According to r2SCAN+rVV10, a BP (110)/Dy₂O₃ (110) stack has a work of separation of 0.997 J/m², a shortest distance across of 1.46 Å and an interface dipole of 2.36 eV.

At the HSEsol level, PtGe4S2Se3 [R3m] shows a density of states within about 0.2 eV of the Fermi level of 0.313 states/eV per atom.

At the r2SCAN level, Cu2 Mg2 Rh1 [No. 166] shows an elastic constant (C11) of 183 GPa, an elastic constant (C12) of 69.6 GPa, an elastic constant (C13) of 59.2 GPa, an elastic constant (C33) of 179 GPa, an elastic constant (C44) of 31.9 GPa and an elastic constant (C14) of -31.4 GPa.

At the r2SCAN+rVV10 level, ZrBr2 [R3m] shows an energy above hull of 0.0 meV/atom, a cohesive energy of 4.50 eV/atom and a density of 5.59 g/cm³. Measurements on ZrBr2 (phase not stated) find a density of 5 g/cm³.

At the r2SCAN+D4 level, schafarzikite (FeSb₂O₄) shows a spin moment of Fe of 3.41 μB. Experiment gives it an ordered moment of 3.8 μB (for Fe, roughly, at 4.2 K, by neutron diffraction, on a powder).

According to rev-vdW-DF2, Cd substituting for Ag (next to 8 Ag and 4 Cu) in Ag5Cu4 [P31m] (20% Cd) has a density of states within about 0.4 eV of the Fermi level of 0.282 states/eV per atom.

According to r2SCAN+rVV10, the (010) surface of La2MgTiO6 [P21/c] has a surface ionization energy of 6.05 eV.

At the r2SCAN level, Al13 Ga9 Sr6 Zn2 [No. 1] (close pair) shows a density of states within about 0.4 eV of the Fermi level of 0.228 states/eV per atom and an interaction energy of the pair (negative for attraction) of -0.076 eV.

At the r2SCAN level, Bi1 Cr2 Ga1 S6 [No. 11] (at 300 K) shows a frequency below which heat is carried in 100 nm grains (50%) of 92 cm-1 and a frequency below which heat is carried in 100 nm grains (90%) of 173 cm-1.

At the r2SCAN level, Fe4 Sb1 Zr1 [No. 216] shows a wavelength (dip in reflectance) of 650 nm and a reflectance (dip in reflectance) of 56 %.

According to r2SCAN, BeHg3S2Te2 [R3m] (on the lattice of BeCd3S2Te2) (remark: without LO-TO splitting) has a top optical phonon of 588 cm-1.

According to r2SCAN+rVV10, Bi1 H1 O6 Se2 [No. 9] has a field gradient Vzz (Bi) of -35.2 ×10²¹ V/m², a field gradient's asymmetry (Bi) of 0.19, a quadrupole coupling size (Bi) of 359 MHz, a highest NQR line (Bi) of 59.7 MHz, a field gradient Vzz (H) of 2.80 ×10²¹ V/m² and a field gradient's asymmetry (H) of 0.15.

At the PBEsol level, Pd_Ti in L12 titanium trialuminide [No. 221] (1 in 8) shows a substitution energy of 0.33 eV.

According to r2SCAN, Mn5Co6Ga [Cmmm] has an energy of formation of -0.15 eV/atom.

At the r2SCAN with spin–orbit coupling level, p-type conduction in Ba1 C2 O6 Zn1 [No. 148] (remark: The holes are so heavy that they may hop rather than move in bands, which the calculation assumes) shows a Seebeck coefficient at 900 K (doping 1e+18 per cm³) of 903 μV/K, a Seebeck coefficient at 900 K (doping 1e+19 per cm³) of 705 μV/K, a Seebeck coefficient at 900 K (doping 1e+20 per cm³) of 506 μV/K and a Seebeck coefficient at 900 K (doping 1e+21 per cm³) of 307 μV/K.

According to r2SCAN with spin–orbit coupling, p-type conduction in two-layer pseudowollastonite (calcium metasilicate) has a Seebeck coefficient at 900 K (doping 1e+18 per cm³) of 814 μV/K, a Seebeck coefficient at 900 K (doping 1e+19 per cm³) of 616 μV/K, a Seebeck coefficient at 900 K (doping 1e+20 per cm³) of 418 μV/K and a Seebeck coefficient at 900 K (doping 1e+21 per cm³) of 220 μV/K.